{"formula": "intermetallic Y3RhIr2Sn3", "sg": "P-62m, hexagonal", "case": "without spin polarization", "xc": "r2SCAN", "calculated density [g/cm³]": 9.77, "energy of cohesion [eV atom⁻¹]": 5.58, "density of states at the Fermi level [per eV per atom]": 0.50}
{"formula": "AlI2Br", "sg": "Cmc2_1, orthorhombic", "xc": "r2SCAN+D4", "formation energy per atom [eV atom⁻¹]": -0.9}
{"formula": "MnTiF6", "sg": "Fm-3m", "xc": "r2SCAN+U", "calculated density [g/cm³]": 2.87, "energy relative to competing phases [meV/atom]": -62, "experiment": "MnTiF6 (VF3 type, R-3c): density = 3.09 g/cm³ (powder, X-ray density)"}
{"formula": "geikielite (MgTiO3)", "sg": "R-3", "case": "at 7.5 GPa", "xc": "PET-OMAD-S (machine-learned potential)", "stiffness matrix element C44 [GPa]": 93.65, "VRH Poisson's ratio": 0.298, "isotropic aggregate V_P [km/s]": 8.961, "aggregate shear-wave velocity V_S [km/s]": 4.810, "elastic-constant Debye temperature T_D [K]": 747.6, "experiment": "MgTiO3 (R-3) at ambient pressure: Debye temperature = 687 K (from elastic constants, from the density and sound velocities measured by Liebermann); MgTiO3 (ilmenite structure, R-3) at ambient pressure: longitudinal speed of sound = 8.38 km/s (polycrystal), transverse speed of sound = 4.49 km/s (polycrystal)"}